Simulation summary

Q: What does r²SCAN+rVV10 give for the strontium calcium phosphide Sr2CaP2 in Cmc2_1, orthorhombic (at 600 K)?
A: The lattice thermal conductivity is 1.1 W/(m K), the isotopically pure lattice thermal conductivity is 1.1 W/(m K), the lattice thermal conductivity in 100 nm grains is 0.87 W/(m K), the lattice thermal diffusivity is 0.78 mm²/s, the isochoric heat capacity is 1.37 MJ/(m³ K) and the heat capacity weighted anharmonic linewidth percent of frequency is 5.1.

Q: What does r2SCAN meta-GGA give for C-type Y2O3 (at 600 K)?
A: The lattice thermal conductivity is 6.5 W/(m K), the isotopically pure lattice thermal conductivity is 6.5 W/(m K), the lattice thermal conductivity in 100 nm grains is 4.4 W/(m K), the lattice thermal diffusivity is 2.5 mm²/s, the isochoric heat capacity is 2.62 MJ/(m³ K) and the heat capacity weighted anharmonic linewidth percent of frequency is 2.9.

Task: estimate the r2SCAN meta-GGA result for the magnesium copper phosphide MgCuP in Pnma, orthorhombic (at 300 K).
Answer: lattice thermal conductivity (a) 2.4 W/(m K), lattice thermal conductivity (b) 2.6 W/(m K) and lattice thermal conductivity (c) 2.4 W/(m K)
Experiment gives it a thermal conductivity of 2.5 W/(m K) (polycrystal, 340 K, less the electrons' part, total conductivity less Wiedemann-Franz part).

Q: What does r²SCAN+U give for NiInTeO6 in P4_2nm, tetragonal (at 300 K)?
A: The lattice thermal conductivity is 8.5 W/(m K), the isotopically pure lattice thermal conductivity is 8.5 W/(m K), the lattice thermal conductivity in 100 nm grains is 6.2 W/(m K), the lattice thermal diffusivity is 3.1 mm²/s, the isochoric heat capacity is 2.74 MJ/(m³ K) and the heat capacity weighted anharmonic linewidth percent of frequency is 1.3.